DFT results

crystal	space group	case	experiment	functional	remark	result
intermetallic SmNi4Sn	F-43m	-	-	r2SCAN meta-GGA	4f moments left out	net magnetization 0.0 μB per atom
rubidium potassium bromide RbK3Br4	Pm-3m	-	-	DFT (PBEsol)	-	crystal density 2.963 g/cc; average nearest-neighbor distance 3.320 Å; a-axis lattice constant 6.640 Å; average bond length from K to its 6 closest atoms 3.320 Å; average bond length from Rb to its 6 closest atoms 3.320 Å
Na2IBr	R-3m	-	-	DD-RSH-CAM with spin-orbit coupling	-	calculated VBM–CBM gap 5.6 eV
Ba2CoGeO6	P21	-	-	r²SCAN+U	-	mean atomic volume 17 A^3/atom
bismuth bromide BiBr	C2/m	-	-	vdW-DF-cx	-	crystal density 7.00 g/cc; energy above the convex hull of competing phases 33 meV per atom
ruarsite (RuAsS)	P21/c	-	-	DFT (PBEsol)	-	mean atomic volume 16 A^3/atom
rock-salt CsH	Fm-3m	-	-	r²SCAN+rVV10	-	pressure coefficient of the mean refractive index 45.98 10⁻³ per GPa; maximum stress-optic coefficient 22.67 per TPa; maximum M2 (longitudinal acoustic mode) 36.7 10⁻¹⁵ s³/kg
molybdenum phosphide MoP	P-6m2	-1.5% [11-20] uniaxial strain	unstrained MoP (P-6m2): volume = 14.35 Å³/atom (diffraction)	PET-OMAD-S (machine-learned potential)	-	mean atomic volume 14 A^3/atom
Na2Li2Se3S	P3m1	-	-	DFT (PBE)	-	calculated minimum direct band gap 0.470 eV
SrCaMgIrO6	P1	-	-	r2SCAN meta-GGA	-	crystal density 6.14 g/cc; energy above the convex hull of competing phases 17 meV per atom; cohesive energy Ec 5.28 eV per atom
Ba2LaInO5	P-42m	-	-	r2SCAN meta-GGA	-	crystal density 5.88 g/cc; energy above the convex hull of competing phases 120 meV per atom; cohesive energy Ec 5.42 eV per atom
francium lead iodide FrPbI3	Pnma	-	-	r²SCAN+rVV10	-	ΔHf -1.2 eV per atom
lithium molybdenum selenide LiMo3Se3	P-3	-	-	r2SCAN meta-GGA	-	ΔHf -0.7 eV per atom
NiZrCl6	R-3	-	-	r²SCAN+U	-	highest magnetic moment on any atom 1.70 μB; volume magnetization μ0M 0.00 T; FM stabilisation energy against the most favourable competing order -2.7 meV per magnetic atom
potassium barium bismuth oxide KBa2BiO	Cmcm	-	-	r2SCAN meta-GGA	-	net magnetization 0.0 μB per atom
potassium bismuth tantalum oxide K2BiTaO6	P4/mbm	-	-	r2SCAN meta-GGA	-	crystal density 6.97 g/cc; energy above the convex hull of competing phases 42 meV per atom; cohesive energy Ec 4.97 eV per atom
antiperovskite Ca3NTl	-	-	-	vdW-DF-cx	-	mean atomic volume 23 A^3/atom
zinc-blende BP	F-43m	-1% uniaxial strain along [110]	-	GFN1-xTB (tight binding)	-	ΔE vs. the undeformed cell 1.244 meV per atom; applied uniaxial stress (σ > 0 for tension) -3.375 GPa
barium titanium tin oxide Ba2TiSnO6	Amm2	-	-	HSE06 hybrid DFT	-	calculated VBM–CBM gap 3.9 eV
iron nickel silicide Fe2Ni3Si	R-3m	-	-	r2SCAN meta-GGA	-	crystal density 7.61 g/cc; energy above the convex hull of competing phases 93 meV per atom; cohesive energy Ec 4.87 eV per atom; Fermi-level density of states 0.56 per eV per atom
potassium mercury cobalt fluoride K2HgCoF6	C2/m	-	-	r2SCAN meta-GGA	-	ΔHf -2.4 eV per atom
intermetallic RuPd3	Pm-3m	-	-	DFT (PBEsol)	-	N(E) within ~0.4 eV of EF 1.511 states/eV per atom; Hill shear modulus 99.03 GPa; VRH Young's modulus 260.9 GPa; highest Γ-point phonon frequency of the simulation cell 226.6 cm-1; alloy formation energy referenced to the Fm-3m phases of palladium and ruthenium 168.8 meV per atom; ν (Hill average) 0.317
Ba2GdMoO6	C2/m	-	-	r²SCAN+U	-	transport spin polarization for the optimal current direction 0.0 %; largest altermagnetic splitting between spin-up and spin-down bands 0.00 eV; mean altermagnetic band splitting 0.000 eV
nickel telluride NiTe	R-3m	-	-	r²SCAN+rVV10	-	degree of current spin polarization (negative when minority-spin dominated) 0.0 %; RMS Fermi velocity vF,rms 5.29 10⁵ m/s; minimum plasma energy ħω_p over all directions 3.96 eV; ρλ figure of merit 11.2 10⁻¹⁶ Ω m²; product of bulk resistivity and mean free path along the most favourable axis 10.0 10⁻¹⁶ Ω m²; (ρλ)_max (worst axis) 15.0 10⁻¹⁶ Ω m²
delafossite CuInO2	R-3m	-	highest zone-centre phonon = 678 cm⁻¹ (3-layer polytype, powder, Raman)	DFT-LDA	without LO-TO splitting	highest Γ-point phonon frequency 686 cm-1
ThCo4Ni4BeSi4	I4/mcm	-	-	r2SCAN meta-GGA	the magnetic order is undecided	highest magnetic moment on any atom 0.80 μB; volume magnetization μ0M 0.21 T; magnitude of the spin polarization at the Fermi level 31 %
intermetallic Ca2PtIn	Fm-3m	-	-	DFT (PBE)	-	crystal density 6.61 g/cc; cohesive energy Ec 3.50 eV per atom; Fermi-level density of states 0.59 per eV per atom
sodium lithium cadmium oxide NaLiCdO2	I212121	-	-	r2SCAN meta-GGA	-	electronic dielectric permittivity εel (r2SCAN meta-GGA) 3.85
strontium iridium germanide SrIrGe2	Cmcm	-	-	r2SCAN meta-GGA	-	crystal density 8.29 g/cc; energy above the convex hull of competing phases 10 meV per atom; cohesive energy Ec 4.82 eV per atom; Fermi-level density of states 0.43 per eV per atom
SiSnGe2O8	P2/m	-	-	SevenNet-0 (machine-learned potential)	-	lowest Γ-point phonon frequency excluding acoustic modes (imaginary reported as negative) 135.4 cm-1
rubidium scandium tin oxide RbScSn2O6	C2/m	-	-	r²SCAN+rVV10	-	net magnetization 0.0 μB per atom
YRhPtSi2	P4/nmm	-	-	DFT (PBE)	-	mean atomic volume 17 A^3/atom